Experimental results

Task: give the experimental result for Pr2Zr2O7 (pyrochlore, Fd-3m, Z = 8, powder XRD).
Answer: unit cell volume 1211 Å³

Task: give the experimental result for K4GeO4 (P21/c, 36 atoms per cell, diffraction).
Answer: unit cell volume 656.3 Å³

Q: What unit cell volume has been measured for MgFe2O4 (magnesioferrite, cubic spinel, Fd-3m, Z = 8, X-ray powder diffraction)?
A: 587.4 Å³.

Task: give the experimental result for TbMn2Ge2 (ThCr2Si2 type, I4/mmm, Z = 2, powder, X-ray diffraction).
Answer: unit cell volume 173.5 Å³

Q: What unit cell volume has been measured for SrV3O7 (Pmmn, 22 atoms per cell, 250 K, diffraction)?
A: 295.7 Å³.

Q: What unit cell volume has been measured for C3H5NBr (P21/c, Z = 8, 100 K, diffraction)?
A: 926.9 Å³.

Q: What unit cell volume has been measured for Cu2PO4F (C2/c, Z = 8, diffraction)?
A: 685.1 Å³.

Task: give the experimental result for HgF2 (fluorite, Fm-3m, Z = 4, 298 K).
Answer: unit cell volume 169.8 Å³

Task: give the experimental result for Bi2Pb3S6 (Cmcm, Z = 4, diffraction).
Answer: unit cell volume 1139 Å³

Task: give the experimental result for Zr4Al3 (Z, P6/mmm, Z = 1).
Answer: unit cell volume 137.8 Å³

Q: What unit cell volume has been measured for Cs2MnSO4F3 (P21/c, 44 atoms per cell, diffraction)?
A: 787 Å³.

Task: give the experimental result for Si2Pb3O7 (R-3c, hexagonal axes, Z = 18, diffraction).
Answer: unit cell volume 3435 Å³

Q: What unit cell volume has been measured for Cr23C6 (complex fcc, Fm-3m, 116 atoms per cell)?
A: 1211 Å³.

Task: give the experimental result for Ni3Pb2Se2 (R-3m, hexagonal axes, 21 atoms per cell, diffraction).
Answer: unit cell volume 390.3 Å³

Task: give the experimental result for CuPd (Pm-3m, 2 atoms per cell, polycrystal, X-ray diffraction).
Answer: unit cell volume 26.41 Å³

Q: What unit cell volume has been measured for CsMo2P2O11 (P21/c, 64 atoms per cell, diffraction)?
A: 977.3 Å³.